Simulation summary

r2SCAN meta-GGA predicts that tetragonal MnPd₉In₂ [P4/mmm] has a largest spin moment within a sphere of 4.12 μB. r2SCAN meta-GGA gives FeRh5Zn2B2 [P4/mbm] a largest spin moment within a sphere of 3.37 μB and a best other order less best altermagnet of -28 meV per magnetic atom. r2SCAN+U predicts that tetragonal Sr₃Fe₂O₄Cl₂ [I4/mmm] has a largest spin moment within a sphere of 3.40 μB. When Sr3Fe2O4Cl2 (I4/mmm) is measured, the ordered moment is 2.82 μB (for Fe). r2SCAN+U gives orthorhombic Sr₂MnGaO₅ [Fmmm] a largest spin moment within a sphere of 3.24 μB, a mean spin splitting in the top 1 eV of filled states of 0.019 eV, a mean spin splitting in the bottom 1 eV of empty states of 0.00 eV and a best other order less best altermagnet of 2.6 meV per magnetic atom. Measurements on Sr2MnGaO5 (Ima2) find an ordered moment of 3.16 μB (for Mn, neutron powder diffraction).